Computed values

Crystal, Symmetry, Case, observed, Method, Result
BaIn(BO3)F2, P63/m, -, -, DFT (r2SCAN), average net Bader charge per Ba atom 1.72 e; average net Bader charge per In atom 2.01 e; average net Bader charge per B atom 2.42 e; average net Bader charge per O atom -1.51 e; average net Bader charge per F atom -0.81 e
TeSeO4, Cc, holes, -, r2SCAN + SOC, maximum S²σ/τ at 300 K 19 ×10¹⁰ W/(m K² s); maximum S²σ/τ at 600 K 29 ×10¹⁰ W/(m K² s); maximum S²σ/τ at 900 K 36 ×10¹⁰ W/(m K² s)
Cu3Ag intermetallic, "C2/c, monoclinic", -, -, DFT (r2SCAN), ΔHf 0.10 eV/atom
zinc gold fluoride (ZnAu2F8), "P2_1/c, monoclinic", "Ag at the Zn position (Ag_Zn), 1 out of 4", -, hybrid DFT (HSE06), calculated ε(lowest unoccupied) − ε(highest occupied) 2.231 eV; net spin magnetisation per cell 1 μB; largest on-site spin moment 0.659 μB
ZrPt9Sn2 intermetallic, "P4/mmm, tetragonal", -, -, DFT (r2SCAN), unscreened plasma frequency 1.99 eV; square root of the mean-square Fermi velocity 2.98 ×10⁵ m/s; interconnect figure of merit ρλ 39.5 ×10⁻¹⁶ Ω m²; lowest Drude plasma frequency 1.73 eV; Drude plasma energy (maximum over directions) 2.11 eV; figure of merit ρλ along the optimal transport axis 35.6 ×10⁻¹⁶ Ω m²
SrZn7Al5, Imm2, -, -, DFT (r2SCAN), "ε″ (interband, 0.5 eV) 128; ε″ (interband, 0.75 eV) 97; ε″ (interband, 1 eV) 72; ε″ (interband, 1.25 eV) 59; ε″ (interband, 1.5 eV) 50; ε″ (interband, 2 eV) 32"
NiAuIn4 intermetallic, "P4/mmm, tetragonal", -, -, SevenNet-0 (machine-learned potential), stiffness matrix element C44 13.57 GPa; Voigt-Reuss-Hill Poisson ratio ν_VRH 0.392; aggregate compressional wave velocity VP 3.101 km/s; S-wave velocity of the polycrystalline material 1.306 km/s; Debye temperature derived from elastic moduli 156.4 K
iron indium oxide (FeInO), "P4/mmm, tetragonal", -, -, r2SCAN+rVV10, lightness in the CIE L*a*b* color space 86; CIELAB a* -1; b* 7; C* (CIELAB color) 7
Heusler MnCo2Si, Fm-3m, -1.2% biaxial strain in the (001) plane, "unstrained MnCo2Si (L2_1 full Heusler, Fm-3m): saturation moment per atom = 1.248 μB (100 K, SQUID magnetometry)", DFT (r2SCAN), total magnetic moment per atom 1.25 μB per atom
CsC2O2, "C2/m, monoclinic", -, -, HISS+SOC, calculated direct band gap 4.753 eV
Mg6Ag5Ga, Cmmm, -, -, DFT (r2SCAN), R(450 nm) 83 %; R(550 nm) 81 %; R(633 nm) 80 %; R(650 nm) 80 %
Ta4GeC2, "Cmcm, orthorhombic", -, -, DFT (r2SCAN), average interband dielectric loss factor ε″ over the 800–2500 nm band 49